Nb-Ga compound Nb3Ga (space group P42/n) by r2SCAN -> bulk modulus 172 GPa; vs lab value: Nb3Ga (Pm-3n): bulk modulus = 198 GPa (powder)
Li on ZnS(110) by r2SCAN -> interface energy -3.45 J/m²
Zn5In2S8 (zinc indium sulfide) (space group I-4m2) by r2SCAN shifted to the HSE06 gap -> refractive index at long wavelengths 2.33, electronic permittivity 5.43, refractive index at 589 nm 2.45, birefringence at long wavelengths 0.011, birefringence at 589 nm 0.015, onset of direct absorption at 1 per μm 2.71 eV
Cs2U3O8(TeO3)2 (space group P-1) by r2SCAN -> bulk modulus 24 GPa
C8H10Br2Cl4N6O2Pd (space group P-1) by r2SCAN+rVV10 -> mean Bader charge (Pd) 0.65 e, mean Bader charge (C) 0.95 e, mean Bader charge (O) -1.23 e, mean Bader charge (N) -1.32 e, mean Bader charge (H) 0.43 e, mean Bader charge (Br) 0.03 e
KTlAu2I4 (potassium thallium gold iodide) (space group I222), (010) plane strained biaxially by -3.6% by MN12-SX -> calculated smallest direct gap 3.387 eV
LaNiGe3 (lanthanum nickel germanide) (space group I4mm) by HSE06 -> lowest optical phonon at the zone centre (negative if imaginary) 104.6 cm⁻¹
Sc2HfC2 (scandium hafnium carbide) (space group R-3m) by r2SCAN -> interband ε2 (0.5 eV) 22, interband ε2 (0.75 eV) 15, interband ε2 (1 eV) 14, interband ε2 (1.25 eV) 12, interband ε2 (1.5 eV) 9.7, interband ε2 (2 eV) 7.7